First-principles data

crystal	symmetry	system	measured	theory	remark	calculated VBM–CBM gap [eV]
Ge2Se3S	Cm, monoclinic	-	-	hybrid DFT (HSE06)	-	2.08
Zn2HfGeO6	R3, rhombohedral	-	-	DFT (PBEsol)	-	2.74
Ga12PoS11	P31m	-	-	HSE06+D3	-	2.03
Sr8P5F	I-4, tetragonal	-	-	r²SCAN+rVV10	-	1.33
MgFe3O(PO4)3	P21/m, monoclinic	-	-	hybrid DFT (HSE06)	-	3.27
Nd7AsBr12	R-3, rhombohedral	-	-	hybrid DFT (HSE06)	4f levels left out	0.00
Cd4ZnTe5	R3m, rhombohedral	-	Cd0.8Zn0.2Te (alloy, F-43m): optical gap 1.57 eV (300 K, transmission cut-on energy, optical transmission)	DD-r²SCANH with spin-orbit coupling	-	1.51
FeN2	Pnnm, orthorhombic	-	-	hybrid DFT (HSE06)	-	0.00
BaGe3S4	Cmmm	-	-	TPSS	-	0.43
C10H8Cl2MnN2	Pban, orthorhombic	-	-	hybrid DFT (HSE06)	-	2.79
Ni3Al2Sn	P-3m1, trigonal	-	-	hybrid DFT (HSE06)	-	0.00
LiYPdGe	F-43m, cubic	-	-	hybrid DFT (HSE06)	-	0.60
Na3AgH4	Pmn21, orthorhombic	-	-	hybrid DFT (HSE06)	-	3.55
B20 PtAl	P213	+1.5% uniaxial strain along [110]	unstrained PtAl (cubic chiral B20 (FeSi type), P213): band gap 0 eV (metallic, no gap)	DFT (PBEsol)	-	0.00
La2GeSe	Pmmn, orthorhombic	-	-	hybrid DFT (HSE06)	-	0.00
KSrScSi2O7	P21/c, monoclinic	-	-	hybrid DFT (HSE06)	-	6.75
Ba3Sb4	Fdd2	-	-	hybrid DFT (HSE06)	-	0.82
BaBiO2I	I4mm, tetragonal	-	-	DD-r²SCANH	-	3.51
CaInAs	P4/nmm, tetragonal	-	-	hybrid DFT (HSE06)	-	0.00
TiGeO4	I-4m2	-	-	DFT (LDA)	-	2.35
BaGeSi	P213, cubic	-	-	hybrid DFT (HSE06)	-	0.44
Rb2HfBr4I2	C2/m	-	-	hybrid DFT (HSE06)	-	3.84
Cu3GaF8	P21, monoclinic	-	-	r²SCAN+U	-	0.16
RbMg4Mn6O15	Im-3m, cubic	-	-	r²SCAN+U	-	0.00
κ-AlF3	-	-	AlF3 (R-3c): band gap 11.0 eV (approximate value)	DFT (r2SCAN)	-	8.68
zinc-blende AlAs	F-43m	-	band gap 2.17 eV (298 K)	hybrid DFT (HSE06)	-	2.08
In3SnO6	R-3	-	-	hybrid DFT (HSE06)	-	0.00
La2ZnScSe5	Cmc21, orthorhombic	-	-	hybrid DFT (HSE06)	-	0.00
Ag6InF12	R-3, rhombohedral	-	-	hybrid DFT (HSE06)	-	0.33
Mn7CuO8	P4/mmm, tetragonal	on the lattice of Mg7CuO8	-	r²SCAN+rVV10	-	0.00
C8H10Br2	C2/c	-	-	hybrid DFT (HSE06)	-	5.14
CaPt4In6	I-42m, tetragonal	-	-	DFT (r2SCAN)	-	0.00